DFT results

## orthorhombic SrPbO3 (Pnma, orthorhombic)
vdW-DF2 results
calculated direct band gap: 0.70 eV
observed: band gap = 1.76 eV (optical)